Calculated properties

| formula | symmetry | system | method | a-axis length [Å] | unit-cell edge length c [Å] | density [g/cm³] | mean distance to the closest neighbouring atom [Å] | shortest Fe nearest-neighbour distance [Å] | maximum first-shell Fe–neighbour separation r_max [Å] | experiment |
|---|---|---|---|---|---|---|---|---|---|---|
| Fe2Si | P-3m1 | +1% biaxial strain in the (0001) plane | PBEsol | 3.922 | 4.748 | 7.339 | 2.366 | 2.361 | 2.421 | unstrained Fe2Si (P-3m1): a = 3.978, c = 5.069 Å (single crystal, single-crystal X-ray diffraction); unstrained Fe2Si (phase not stated): density 7 g/cm³ |